{"formula": "silver sulfate", "sg": "I-42m, no. 121", "xc": "r2SCAN", "bulk modulus B0 [GPa]": 48}
{"formula": "ScNi2", "sg": "Fd-3m, no. 227", "measured": "volume 13.72 Å³/atom (diffraction)", "xc": "PBEsol", "average volume per atom [Å³ per atom]": 13}
{"formula": "Na14Mn2O9", "sg": "P-3", "case": "(10-10) surface, ending in Na2O over Na2O and Na2O and, on the other side, ending in Na2MnO2 over NaO", "xc": "r2SCAN+U", "average surface formation energy [J m⁻²]": 0.70, "filled surface-state level above Ev [eV]": 0.17, "depth of empty surface states below the conduction band minimum [eV]": 0.25, "mean direction-averaged surface stress (tensile positive) [N/m]": 0.4}
{"formula": "C5H3AgO3", "sg": "P21/c, no. 14", "xc": "r2SCAN+rVV10", "stiffness matrix element C11 [GPa]": 48.3, "stiffness matrix element C12 [GPa]": 16.1, "stiffness matrix element C13 [GPa]": 16.4, "stiffness matrix element C22 [GPa]": 21.6, "stiffness matrix element C23 [GPa]": 19.9, "stiffness matrix element C33 [GPa]": 29.3}